r²SCAN run on Cu5O2(SeO3)2Cl2 in P2_1/c finished: shear modulus = 21.7 GPa, Young's modulus = 54.7 GPa, Poisson ratio = 0.26, density = 4.62 g/cm³, hydrostatic bulk modulus = 34.0 GPa, universal anisotropy index = 2.4
r2SCAN+rVV10 run on C12H12CdCl2N2 in C2/c finished: shear modulus = 5.8 GPa, Young's modulus = 15.4 GPa, Poisson ratio = 0.33, density = 1.97 g/cm³, hydrostatic bulk modulus = 14.7 GPa, universal anisotropy index = 3.1
r²SCAN run on Y3Ni4B4N3 in I4/mmm finished: shear modulus = 110 GPa, Young's modulus = 278 GPa, Poisson ratio = 0.27, density = 6.35 g/cm³, hydrostatic bulk modulus = 199 GPa, universal anisotropy index = 0.36
r²SCAN run on LiLa2SbO6 in P21/c finished: shear modulus = 57.6 GPa, Young's modulus = 144 GPa, Poisson ratio = 0.25, density = 6.48 g/cm³, hydrostatic bulk modulus = 95.4 GPa, universal anisotropy index = 0.41
r²SCAN run on YCuAuSi2 in I-4m2 finished: shear modulus = 67.0 GPa, Young's modulus = 171 GPa, Poisson ratio = 0.28, density = 7.94 g/cm³, hydrostatic bulk modulus = 126 GPa, universal anisotropy index = 0.25
r²SCAN run on LaRhPdIn in P-3m1 finished: shear modulus = 28.4 GPa, Young's modulus = 76.4 GPa, Poisson ratio = 0.34, density = 8.90 g/cm³, hydrostatic bulk modulus = 80.1 GPa, universal anisotropy index = 0.26
r²SCAN run on Ni2Pt5B4 in C2/m finished: shear modulus = 55.2 GPa, Young's modulus = 147 GPa, Poisson ratio = 0.33, density = 14.8 g/cm³, hydrostatic bulk modulus = 115 GPa, universal anisotropy index = 3.5
r²SCAN run on Cu3N in Pm-3m finished: shear modulus = 41.3 GPa, Young's modulus = 112 GPa, Poisson ratio = 0.36, density = 6.26 g/cm³, hydrostatic bulk modulus = 129 GPa, universal anisotropy index = 4.2 [experiment: density 5.84 g/cm³ (D0_9), bulk modulus 114 GPa (powder, synchrotron X-ray diffraction in a diamond anvil cell)]
r²SCAN run on Ni9AlSn2 in P4/mmm finished: shear modulus = 89.4 GPa, Young's modulus = 232 GPa, Poisson ratio = 0.30, density = 9.12 g/cm³, hydrostatic bulk modulus = 190 GPa, universal anisotropy index = 0.63
r²SCAN run on Lu2Pd2In in P4/mbm finished: shear modulus = 37.5 GPa, Young's modulus = 100 GPa, Poisson ratio = 0.33, density = 10.8 g/cm³, hydrostatic bulk modulus = 100 GPa, universal anisotropy index = 0.33
r²SCAN run on ordered Mg0.5Zn0.5TiAl2 in Pmmm finished: shear modulus = 80 GPa
r²SCAN run on Pt6CuIn in P4/mmm finished: shear modulus = 59.3 GPa, Young's modulus = 164 GPa, Poisson ratio = 0.38, density = 18.3 g/cm³, hydrostatic bulk modulus = 230 GPa, universal anisotropy index = 0.51
r2SCAN+rVV10 run on In2BiSe in P2_1/c finished: shear modulus = 7 GPa, Young's modulus = 20 GPa
r²SCAN run on TaV2Pt in Ama2 finished: shear modulus = 113 GPa, Young's modulus = 288 GPa, Poisson ratio = 0.28, density = 13.2 g/cm³, hydrostatic bulk modulus = 218 GPa, universal anisotropy index = 0.34
r²SCAN run on MoFeB2 in Amm2 finished: shear modulus = 173 GPa, Young's modulus = 427 GPa, Poisson ratio = 0.24, density = 7.68 g/cm³, hydrostatic bulk modulus = 268 GPa, universal anisotropy index = 0.23
r²SCAN run on YSc2InO in P4/mmm finished: shear modulus = 55.9 GPa, Young's modulus = 141 GPa, Poisson ratio = 0.26, density = 5.43 g/cm³, hydrostatic bulk modulus = 97.5 GPa, universal anisotropy index = 0.34